First-principles data

1. Cr0.75Bi1.25S3 (P1, No. 1), randomly mixed alloy: r2SCAN+rVV10 (remark: The cell didn't keep the structure that is given, since its atoms moved up to 1.3 Å from their sites, so its values are those of a distorted form) formation energy -0.57 eV/atom
2. tetragonal dipotassium nickel tetrafluoride (I4/mmm, No. 139): HSE06 hybrid DFT electronic permittivity 2.10, refractive index 1.45, birefringence 0.013, reflectance below the gap 0.034, electronic polarisability 6.71 Å³ per formula unit; vs experiment: refractive index = 1.432 (powder, at 589 nm, grain immersion in white light)
3. cubic cesium sodium ruthenium fluoride (Cs2NaRuF6) (Fm-3m, No. 225): r2SCAN meta-GGA energy above hull 0.0 meV/atom, cohesive energy 4.05 eV/atom, density 4.99 g/cm³
4. NiPd3Sb12 (R-3): r2SCAN+rVV10 states at the Fermi level per eV per atom of its element (Ni 3d) 0.81, states at the Fermi level per eV per atom of its element (Pd 4d) 0.40, states at the Fermi level per eV per atom of its element (Sb 5s) 0.11, states at the Fermi level per eV per atom of its element (Sb 5p) 0.43
5. MgPd5Al6 (Cmmm): r2SCAN meta-GGA mean Bader basin volume (Mg) 5.4 Å³, mean Bader basin volume (Pd) 24.0 Å³, mean Bader basin volume (Al) 8.4 Å³
6. tetragonal magnesium manganese(III) oxide (I41/a, No. 88), evaluated at temperature T = 600 K: r2SCAN+U cubic forces at classical thermal displacements percent of harmonic 21, four phonon percent of heat carrying phonons scattering 6, tunnelling percent of conductivity 10
7. Al5P3S3 (Pmm2), holes: r2SCAN with spin–orbit coupling highest power factor over relaxation time (300 K) 12 ×10¹⁰ W/(m K² s), highest power factor over relaxation time (600 K) 19 ×10¹⁰ W/(m K² s), highest power factor over relaxation time (900 K) 23 ×10¹⁰ W/(m K² s)
8. orthorhombic Ba3WO5Cl2 (Cmcm, No. 63): r2SCAN meta-GGA electron Frohlich coupling 9.66, hole Frohlich coupling 9.87, mean longitudinal polar phonon 29 meV
9. trigonal SrAs2O6 (P-31m, No. 162), holes: r2SCAN with spin–orbit coupling (remark: The holes are so heavy that they may hop rather than move in bands, which the calculation assumes) Seebeck coefficient at 300 K (doping 1e+18 per cm³) 833 μV/K, Seebeck coefficient at 300 K (doping 1e+19 per cm³) 635 μV/K, Seebeck coefficient at 300 K (doping 1e+20 per cm³) 436 μV/K, Seebeck coefficient at 300 K (doping 1e+21 per cm³) 240 μV/K
10. rhombohedral ordered Hf0.75Ti0.25Fe2 (R3m, No. 160): r2SCAN meta-GGA magnetisation 0.99 T, spin polarisation at Fermi level -5 %
11. tetragonal calcium indium arsenide (CaInAs) (P4/nmm, No. 129): r2SCAN+rVV10 elastic constant (C11) 76.2 GPa, elastic constant (C12) 44.5 GPa, elastic constant (C13) 15.4 GPa, elastic constant (C33) 79.9 GPa, elastic constant (C44) 19.7 GPa, elastic constant (C66) 41.4 GPa
12. tetragonal copper tantalum vanadium sulfide (Cu6TaVS8) (P-4m2, No. 115): r2SCAN meta-GGA electronic permittivity 6.29, ionic permittivity 0.33, refractive index 2.51, birefringence 0.004, reflectance below the gap 0.185, electronic polarisability 48.9 Å³ per formula unit
13. tetragonal potassium sodium copper oxide (KNa2CuO2) (I4/mmm, No. 139): HSE06 hybrid DFT theoretical band gap 3.28 eV
14. triclinic barium niobium oxide (Ba6Nb2O11) (P1, No. 1): r2SCAN meta-GGA (remark: signs depend on the cell's orientation) piezoelectric strain coefficient (d11) 2.2 pC/N, piezoelectric strain coefficient (d12) -1.7 pC/N, piezoelectric strain coefficient (d13) -0.3 pC/N, piezoelectric strain coefficient (d14) -0.1 pC/N, piezoelectric strain coefficient (d15) 0.9 pC/N, piezoelectric strain coefficient (d16) 2.7 pC/N
15. beta-gallium sesquioxide (C2/m, No. 12), In atom occupying a Ga lattice site next to a Si atom occupying a Ga lattice site: HSE06 hybrid DFT net spin moment (charge +1) 0 μB
16. tetragonal Ca2Mg2GeSi (P4mm, No. 99), Al atom occupying a Mg lattice site: HSE06 hybrid DFT transition level above valence band (+1/0) 0.48 eV, transition level below conduction band (+1/0) 0.01 eV
17. BaPt4In (F-43m): r2SCAN meta-GGA lowest optical phonon at the zone centre (negative if imaginary) 52.88 cm⁻¹
18. orthorhombic Ba4B2ON4 (Cmce, No. 64): r2SCAN meta-GGA hole Frohlich coupling 4.86, hole polaron binding 220 meV, mean longitudinal polar phonon 42 meV
19. Yb2S3 (Ia-3): r2SCAN+rVV10 net magnetic moment 0.20 μB/atom
20. trigonal H2Hg2O3 (P-3m1, No. 164), at the lattice parameters of H2Cd2O3: r2SCAN+D3(BJ) lowest optical phonon at the zone centre (negative if imaginary) -254.8 cm⁻¹
21. VAs (Cmcm): r2SCAN meta-GGA largest atomic moment 1.56 μB, magnetisation 0.00 T, size of the spin polarisation at Fermi level 0.00 %
22. rhombohedral SrSi(BO3)2 (R-3, No. 148): r2SCAN meta-GGA rms displacement along one axis at 0 K (Sr) 0.041 Å, rms displacement along one axis at 0 K (Si) 0.040 Å, rms displacement along one axis at 0 K (B) 0.050 Å, rms displacement along one axis at 0 K (O) 0.053 Å
23. cubic ordered Ba0.25Ca0.75F2 (Pm-3m, No. 221): r2SCAN meta-GGA isochoric specific heat at 298 K 0.653 J/(g K)
24. LaAu2Al3 (P6/mmm), (21-30) surface: r2SCAN meta-GGA surface energy 1.22 J/m2
25. monoclinic AuSc4TeSe2 (P2/m, No. 10): r2SCAN meta-GGA unscreened plasma energy of free electrons 2.88 eV, least unscreened plasma energy over polarisations 2.30 eV, lowest plasmon 15.99 eV, plasmonic quality −ε1/ε2 at 633 nm 0.05, sunlight absorbed by an opaque piece 53 %, daylight through a 10 nm film 46 %
26. rhombohedral magnesium tungsten oxide (Mg3WO6) (R-3, No. 148), (11-20) slab, top layer a half-occupied layer of Mg, then O: r2SCAN meta-GGA filled surface states above valence top 0.12 eV, empty surface states below conduction bottom 0.27 eV, tensile surface stress averaged over directions -0.4 N/m
27. K2ZrTe3O12 (R-3m): r2SCAN meta-GGA electrons per atom (filled shells, Te 5p) 1.2, band centre from the valence band top (filled shells, Te 5p) -5.59 eV, electrons per atom (filled shells, O 2p) 5.0, band centre from the valence band top (filled shells, O 2p) -2.22 eV
28. orthorhombic lithium metagermanate (Cmc21, No. 36), Mg atom occupying a Li lattice site, in the growth limit that most favours this defect: r2SCAN with HSE06 band edges formation energy with Fermi level in mid gap -0.33 eV
29. triclinic Na4WO2N2 (P-1, No. 2): r2SCAN meta-GGA hole mass (at 5° from [1−10]) 2.6 m_e, hole mass (at 17° from [110]) 17 m_e, hole mass (at 13° from c) 41 m_e
30. KSeO2F (P21/m), +1.6% uniaxial strain along [100], other dimensions held: HSE06 hybrid DFT mean distance to the nearest neighbour 1.930 Å, shortest distance from Se to its first shell of neighbours 1.634 Å, longest distance from Se to its first shell of neighbours 1.634 Å
31. Ca6AgIn5 (P2/m): r2SCAN meta-GGA elastic constant (C11) 77.2 GPa, elastic constant (C12) 31.9 GPa, elastic constant (C13) 6.3 GPa, elastic constant (C22) 53.4 GPa, elastic constant (C23) 30.0 GPa, elastic constant (C33) 78.6 GPa
32. Nb3MoO6 (R3): r2SCAN meta-GGA density of states within about 0.2 eV of the Fermi level 0.650 states/eV per atom